BaCu (Pnma) | DFT (r2SCAN) | unscreened free-carrier plasma energy ħω_p: 2.44 eV | minimum unscreened plasma energy over polarizations: 2.15 eV | lowest plasmon energy: 6.75 eV | LSPR quality factor −ε′/ε″ (λ = 633 nm): 0.55 | solar-weighted absorptance of an optically thick sample: 43 % | VLT (10 nm film): 46 %
ilmenite-type magnesium metagermanate, +1% uniaxial strain along [0001] | DFT (PBEsol) | electron band mass: 0.33 m_e
Ba3Zn2(BO3)3F (Pnma) | an estimate of Ce³⁺'s light (PBEsol ΔSCF and a learned potential's force constants, scaled to measurement) (remark: in a strongly distorted host) | est. Ce(III) 5d-to-4f transition energy in emission: 3.12 eV
NiPtF6 (P-31c), at 300 K | r2SCAN+U | median mean free path of heat-carrying phonons: 35 nm | median vg of heat-carrying phonons: 2.3 km s⁻¹ | τ_median of heat-conducting phonons: 15 ps
La8As4PSe3 (R-3m), point defect K_La (next to 3 As and 3 Se), 1 in 16 | mBEEF | density of states N(E) averaged over approximately EF ± 0.4 eV: 0.309 states/eV per atom
Ag3HgRu4O12 (R3m) | DFT (r2SCAN) | ΔHf: -0.79 eV atom⁻¹
junction between In0.25Ga0.75As0.5625P0.4375 and In0.125Al0.4375Ga0.4375As (substrate: GaAs(001)) | HSE06+SOC | barrier height for electrons going from In0.25Ga0.75As0.5625P0.4375 to In0.125Al0.4375Ga0.4375As: 0.254 eV | barrier height for holes going from In0.25Ga0.75As0.5625P0.4375 to In0.125Al0.4375Ga0.4375As: 0.022 eV | calculated Eg(In0.25Ga0.75As0.5625P0.4375): 1.470 eV | calculated Eg(In0.125Al0.4375Ga0.4375As): 1.746 eV
KSmP4O12(110) slab (C2/c), O-terminated, with Sm beneath | DFT (r2SCAN) | surface energy σ: 0.57 J/m²
CuAuTe2 (I-42d) | r2SCAN+rVV10 | σ_abs/V for a small spherical nanoparticle in water at λ = 400–700 nm: 47 μm²/μm³ | σ_abs/V for a small spherical nanoparticle in water at λ = 700–1350 nm: 4.4 μm²/μm³
Zr10AlSnSb4 (I422) | DFT (r2SCAN) | interband ε2 at 3 eV: 12 | interband ε2 at 5 eV: 9.6
ordered Hg0.5Cd0.5S (Pmn21), point defect S_i | r2SCAN+rVV10 with HSE06 band edges (remark: further charges may be stable) | trap level Et − Ev (3+/1+): 0.22 eV | trap depth Ec − Et (3+/1+): 1.02 eV | trap level Et − Ev (1+/0): 0.55 eV | trap depth Ec − Et (1+/0): 0.69 eV
Ir6O (P-3m1) | DFT (r2SCAN) | ΔHf: 0.17 eV atom⁻¹
VAu3 (Pm-3m) | PET-OMat-S (machine-learned potential) | ΔHf: 0.08 eV atom⁻¹
magnesium orthotellurate (Mg3TeO6) (R-3) | DD-RSH-CAM with spin-orbit coupling | calculated minimum direct energy gap less the fundamental gap with the dielectric-dependent range-separated hybrid DD-RSH-CAM: 0.19 eV
Sm2Zn6Ge3 (P-62m) | DFT (r2SCAN) | N_5d(EF) of Sm in states/(eV·Sm atom): 0.30 | N_3d(EF) of Zn in states/(eV·Zn atom): 0.004 | N_4s(EF) of Ge in states/(eV·Ge atom): 0.012 | N_4p(EF) of Ge in states/(eV·Ge atom): 0.070
AlSb(110)/AgGaTe2(110) stack | hybrid DFT (HSE06) (remark: not checked against measurements) | barrier height for holes going from AlSb to AgGaTe2: 0.20 eV | barrier height for electrons going from AgGaTe2 to AlSb: 0.68 eV
Zr4Ni3Al16 (P4/mmm) | DFT (r2SCAN) | ΔHf: -0.48 eV atom⁻¹
CaInF6 (Fm-3m) | DFT-LDA | ΔHf: -2.80 eV atom⁻¹
SrTe3O8 (P42/m), point defect Cl_O, site 8k at 0.19 0.59 0.19, in the growth that favours it most | r2SCAN with HSE06 band edges | formation energy at the VBM for charge state +1: 0.02 eV | formation energy at the VBM for charge state 0: 2.85 eV | formation energy at the VBM for charge state -1: 5.17 eV
C29H20CoN2O3P (C2) | r2SCAN+rVV10 | nitrogen 2p occupation number per atom: 3.6 | centre of gravity of the occupied N 2p states with respect to the top of the valence band: -2.07 eV | hydrogen 1s occupation number per atom: 0.7 | centre of gravity of the occupied H 1s states with respect to the top of the valence band: -5.53 eV | cobalt 3d occupation number per atom: 7.7 | centre of gravity of the occupied Co 3d states with respect to the top of the valence band: -1.98 eV
ScRuAl (P-6m2) | DFT (r2SCAN) | magnetic moment per atom: 0.00 μB per atom
zinc-blende BeS (F-43m), (110) surface | HSE06, as a correction to r2SCAN+rVV10 | surface ionization potential from the HSE06 hybrid functional: 7.07 eV | depth of the HSE06 conduction band edge below the vacuum level at the most stable surface: 2.99 eV
pyrochlore lanthanum hafnium oxide(110) slab (Fd-3m), terminated by a half layer of LaHf, with 2 O beneath | DFT (r2SCAN) | outward relaxation of surface La atoms relative to the slab center: -0.06 angstrom | outward relaxation of surface Hf atoms relative to the slab center: -0.19 angstrom
ScMg3Au2(001) slab (Pmc21), Mg-terminated, with Sc beneath and, on the other side, Mg-terminated, with Au beneath | DFT (r2SCAN) | average surface energy: 1.05 J/m² | average isotropic surface stress (positive = tensile): 0.8 N/m
VFe2Ni5 (Fmm2) | DFT (r2SCAN) | electronic density of states at the Fermi level N(EF): 0.76 per eV per atom
Zr6AgC4 (Cmcm) | DFT (r2SCAN) | CIE 1976 lightness: 70 | CIELAB red-green coordinate a*: 2 | b*: 0.00 | metric chroma C*ab: 2
TbCu(SO4)(OH)3 (Pnma) | DFT (r2SCAN) | root-mean-square displacement of hydrogen atoms along a at 298 K: 0.136 angstrom | rms displacement of H along the b axis at 298 K: 0.171 angstrom | rms displacement of H along c at 298 K: 0.171 angstrom | root-mean-square displacement of sulfur atoms along a at 298 K: 0.074 angstrom | rms displacement of S along the b axis at 298 K: 0.084 angstrom | rms displacement of S along c at 298 K: 0.090 angstrom
GeSiS3 (P21/c), Si on Ge's site | r2SCAN+rVV10 with HSE06 band edges (remark: further charges may be stable) | trap level Et − Ev (1+/0): 0.85 eV | trap depth Ec − Et (1+/0): 2.04 eV | trap level Et − Ev (0/2−): 2.54 eV | trap depth Ec − Et (0/2−): 0.35 eV
C11H11NO2 (P21) | r2SCAN+rVV10 | single-crystal elastic constant C11: 19.9 GPa | single-crystal elastic constant C12: 8.8 GPa | single-crystal elastic constant C13: 10.7 GPa | single-crystal elastic constant C22: 20.5 GPa | single-crystal elastic constant C23: 10.2 GPa | single-crystal elastic constant C33: 19.6 GPa
Na2HgSe2 (I4/mmm) | r2SCAN+rVV10 | mean Bader effective charge QB of Na: 0.85 e | mean Bader effective charge QB of Hg: 0.23 e | mean Bader effective charge QB of Se: -0.97 e
Nb2SiTe4 (P21/c), Br on Te's site, site 4e at 0.12 0.73 0.88, in the growth that favours it most | r2SCAN+rVV10 with HSE06 band edges | formation energy at the VBM for charge state +1: 0.97 eV | formation energy at the VBM for charge state 0: 1.21 eV
AgPdRhO4 (Imma), electrons | r2SCAN+SOC (remark: The undoped crystal's own electrons and holes change the coefficient by 10 μV/K or more up to 10¹⁸ per cm³ at 300 K, up to 10¹⁹ at 600 K and up to 10²⁰ at 900 K, and the second set's often at heavier doping and lower temperature too. Those values hang on the gap, and on giving electrons and holes the same relaxation time. r2SCAN usually makes a gap too narrow. HSE06 gives these bands a gap of 1.21 eV) | S at carrier concentration 1e+18 cm⁻³ and T = 900 K: -138 uV/K | S at carrier concentration 1e+19 cm⁻³ and T = 900 K: -146 uV/K | S at carrier concentration 1e+20 cm⁻³ and T = 900 K: -198 uV/K | S at carrier concentration 1e+21 cm⁻³ and T = 900 K: -153 uV/K